Simulation summary

[r²SCAN] Cu2HgGe0.4Sn0.6S4 (I-42m), random alloy: mean nearest neighbour distances (Ge–S) = 2.27 Å, mean nearest neighbour distances (Sn–S) = 2.44 Å
[r²SCAN] (110) rock salt scandium monoselenide surface, 15.3 Å film: surface energy = 0.88 J/m2
[r²SCAN] NaCl-type terbium mononitride: electronic permittivity = 11.9, ionic permittivity = 167, refractive index = 3.45, birefringence = 0.000, reflectance below the gap = 0.303, electronic polarisability = 5.60 Å³ per formula unit
[r²SCAN] orthorhombic LaCoNi4 (Cmmm, No. 65): magnetic moment = 0.54 μB/atom
[PBEsol ΔSCF, scaled to measurement] orthorhombic Sr2Si5N8 (Pmn21, No. 31): energy of Ce³⁺'s lowest 4f-5d absorption = 2.90 eV, energy of Ce³⁺'s 5d-4f emission = 2.55 eV
[r²SCAN] amorphous Fe76Ta13W11 (remark: a learned potential made the glass): density = 10.9 g/cm³
[r²SCAN] rhombohedral Ag2MgHgCl6 (R3, No. 146): nearest neighbours (Mg–Cl) = 2.49 Å, nearest neighbours (Ag–Cl) = 2.62 Å, nearest neighbours (Hg–Cl) = 2.63 Å
[r²SCAN] cubic IrAsSe (P213, No. 198): bulk modulus = 168 GPa
[r2SCAN+U] Ti6VO12 (P-1): elastic constant (C11) = 278 GPa, elastic constant (C12) = 150 GPa, elastic constant (C13) = 187 GPa, elastic constant (C22) = 332 GPa, elastic constant (C23) = 127 GPa, elastic constant (C33) = 306 GPa
[GAM] cubic perovskite cesium manganese trichloride: calculated band gap = 3.60 eV
[GGA-PBEsol] cubic ScAgPtZn (F-43m, No. 216): lowest optical phonon at the zone centre (negative if imaginary) = 88.70 cm⁻¹
[r²SCAN] hexagonal La3FeInS7 (P63, No. 173): magnetic moment = 0.00 μB/atom
[r2SCAN+rVV10] CsP7 (Pbcm), at 600 K: frequency below which heat is carried (50%) = 113 cm-1, frequency below which heat is carried (90%) = 265 cm-1
[r²SCAN] (0001) rhombohedral NbW9 surface (R-3m, No. 166): work function = 3.68 eV
[r²SCAN] NiTe (R3m): volume = 19.1 Å³/atom [experiment: NiTe (P63/mmc): volume 18.15 Å³/atom (diffraction)]
[rMS-RPBEl] trigonal MgTlAsCl6 (P312, No. 149): hole mass (harmonic mean over directions) = 2.483 m_e